Experimental results

LiPrW2O8 (P-1, 24 atoms per cell, diffraction) by measurement -> cell volume 310.4 Å³
Si3N4 (P63/m, Z = 2, 150 K, diffraction) by measurement -> cell volume 145.4 Å³
Ti3InN (perovskite, Pm-3m, 5 atoms per cell) by measurement -> cell volume 73.56 Å³
Ba5In4Te4S7 (Imm2, 40 atoms per cell, 293 K, diffraction) by measurement -> cell volume 1257 Å³
Ag2INO3 (P212121, 56 atoms per cell, diffraction) by measurement -> cell volume 990.6 Å³
LiCrS2 (filled CdI2 type, P-3m1, Z = 1, 293 K) by measurement -> cell volume 62.72 Å³
CuTe (Pmmn, Z = 2, diffraction) by measurement -> cell volume 89.8 Å³
GaSb (cubic, F-43m, Z = 4, single crystal) by measurement -> cell volume 225.9 Å³
VFe (Pm-3m, Z = 1, 295 K, experimental value quoted from the Pearson database) by measurement -> cell volume 24.64 Å³
KGaAs2O7 (P-1, 22 atoms per cell, 293 K, diffraction) by measurement -> cell volume 302.8 Å³
Nb5Si3 (tetragonal, I4/mcm, Z = 4) by measurement -> cell volume 512.8 Å³
ErCoH8C6N6O4 (Cmcm, Z = 4, 100 K, diffraction) by measurement -> cell volume 1234 Å³
Ge (diamond, Fd-3m, 8 atoms per cell, 300 K) by measurement -> cell volume 181.3 Å³
CsTi2SiH3O8 (Cccm, 240 atoms per cell, diffraction) by measurement -> cell volume 2893 Å³
CePd2Si2 (ThCr2Si2 type, I4/mmm, Z = 2, powder diffraction) by measurement -> cell volume 177.5 Å³
GaHO2 (Pnma, 16 atoms per cell, 303 K, diffraction) by measurement -> cell volume 131.4 Å³
V2ZnO4 (Fd-3m, Z = 8, polycrystal, 300 K, X-ray diffraction) by measurement -> cell volume 595.5 Å³
La5AgPb3 (P63/mcm, 18 atoms per cell, powder X-ray diffraction) by measurement -> cell volume 569.9 Å³
C10H20N6NiO8S2 (P-1, 47 atoms per cell, 293 K, diffraction) by measurement -> cell volume 439.8 Å³
CuTe (Pmmn, Z = 2) by measurement -> cell volume 89.37 Å³
Ni3Zr (Ni3Sn type, P63/mmc, Z = 2, powder, X-ray diffraction) by measurement -> cell volume 106.2 Å³
LiB5H2O9 (P21/c, Z = 4, diffraction) by measurement -> cell volume 682.8 Å³
Rb2LiAlF6 (12L elpasolite, Cs2NaCrF6 type, R-3m, hexagonal axes, Z = 6) by measurement -> cell volume 816.9 Å³
NaCu2O2 (orthorhombic, Pnma, 20 atoms per cell, single crystal, 300 K, X-ray diffraction) by measurement -> cell volume 238 Å³
CrO2 (P42/mnm, 6 atoms per cell, powder XRD) by measurement -> cell volume 56.97 Å³
CoH20C4N2Cl4O4 (P-1, Z = 1, 100 K, diffraction) by measurement -> cell volume 344.9 Å³
YSF (P63/mmc, Z = 4, diffraction) by measurement -> cell volume 236.9 Å³
SrNbO3 (cubic perovskite, Pm-3m, 5 atoms per cell) by measurement -> cell volume 65.11 Å³
Cs2MoCl6 (Fm-3m, Z = 4, powder) by measurement -> cell volume 1083 Å³
H4C6SBr2O2 (Cc, Z = 8, 173 K, diffraction) by measurement -> cell volume 1660 Å³
Na2KSb (DO3 type, cubic, Fm-3m, Z = 4) by measurement -> cell volume 460.7 Å³
SrTiP2O8 (C2/c, Z = 4, 293 K, diffraction) by measurement -> cell volume 619.1 Å³